compound & method & unit cell volume [Å³] \\
\hline
KFe3(SO4)2(OH)6 (jarosite, R-3m, hexagonal axes, 78 atoms per cell) & experiment & 794.2 \\
C14H18O12S2Zn (P-1, Z = 1, 295 K, diffraction) & experiment & 451.6 \\